Simulation summary

Q: What does r²SCAN give for MgAl2SiAs4 in I-4, #82?
A: The computed band-gap energy is 1.48 eV.

Q: What does GGA-PBEsol give for Cd2Pb2SSe2Te in Amm2?
A: The computed band-gap energy is 0.61 eV.

Q: What does r2SCAN+U give for Cs2UTeI5 in I4mm, #107?
A: The computed band-gap energy is 0.62 eV.

Task: estimate the HSE06 result for lepidocrocite (ferric oxyhydroxide) in Cmcm, #63.
Answer: computed band-gap energy 3.22 eV

Q: What does HSE06 give for Cs2KIrCl6 in Fm-3m?
A: The computed band-gap energy is 3.55 eV.

Q: What does mTASK give for the lead gallium aluminum oxide PbGaAlO4 in P4/nbm, #125?
A: The computed band-gap energy is 4.32 eV.

Task: estimate the HSE06 result for cobalt distannide (CoSn2) in I4/mcm, #140 (under uniaxial strain of +1.2% in the [100] direction).
Answer: computed band-gap energy 0.00 eV

Q: What does HSE06 give for a (100) film of HfNbAg (about 8 Å thick, with Cu for the outermost Ag)?
A: The computed band-gap energy is 0.00 eV.

Task: estimate the optB88-vdW result for ZrCoBi in F-43m.
Answer: computed band-gap energy 1.02 eV

Task: estimate the HSE06 with spin-orbit coupling result for the cesium indium telluride CsInTe2 in C2/c, #15 (lattice parameters and atomic positions from r2SCAN+rVV10).
Answer: computed band-gap energy 2.03 eV
In experiments on CsInTe2 (I4/mcm), the band gap is 2.16 eV.

Q: What does HISS give for paramontroseite vanadium dioxide (-1% biaxial strain parallel to (001)) (remark: doubtful)?
A: The computed band-gap energy is 2.36 eV.
Measurements on unstrained VO2 (monoclinic, P21/c) find a band gap of 0.7 eV (low-temperature semiconducting phase).

Q: What does TM give for the barium osmium phosphide Ba2OsP2 in I4/mmm, #139 (under an applied pressure of 4 GPa)?
A: The computed band-gap energy is 0.00 eV.

Task: estimate the r²SCAN result for Cu4InAl in F-43m.
Answer: computed band-gap energy 0.00 eV

Task: estimate the HSE06 result for Ca2YRhO6 in P21/c.
Answer: computed band-gap energy 0.85 eV

Q: What does r²SCAN give for Ni2GaS3 in Cm (Cm order)?
A: The computed band-gap energy is 0.00 eV.

Task: estimate the an optimally tuned hybrid with spin-orbit coupling result for tetragonal silver indium selenide.
Answer: computed band-gap energy 1.15 eV
In experiments on it, the band gap is 1.2 eV (powder, optical band gap).

Q: What does HSE06 give for SrAgSCl in R-3m, #166?
A: The computed band-gap energy is 2.82 eV.

Task: estimate the r²SCAN result for SiO2 in P2/c.
Answer: computed band-gap energy 6.51 eV
When SiO2 (phase not stated) is measured, the band gap is 8.8 eV.

Q: What does HSE06 give for Cs2NbI4Br2 in I4/mmm, #139?
A: The computed band-gap energy is 1.44 eV.

Q: What does GGA-PBEsol give for the strontium bismuth bromide Sr2BiBr2 in I4/mmm, #139?
A: The computed band-gap energy is 0.00 eV.

Task: estimate the r²SCAN result for full-Heusler MnCo2Ge (-1.6% biaxial strain parallel to (001)).
Answer: computed band-gap energy 0.00 eV
In the lab, unstrained MnCo2Ge (L21 Heusler, Fm-3m) shows a band gap of 0 eV (metallic, no gap).

Task: estimate the HSE06 result for the rubidium indium bismuth bromide Rb2InBiBr6 in R3, #146.
Answer: computed band-gap energy 2.27 eV

Q: What does HSE06 give for a random alloy of In1.5Al2.5C3 in R-3m, #166?
A: The computed band-gap energy is 1.74 eV.

Q: What does r²SCAN give for intermetallic Pd3AgAu12 in P4/mmm, #123?
A: The computed band-gap energy is 0.00 eV.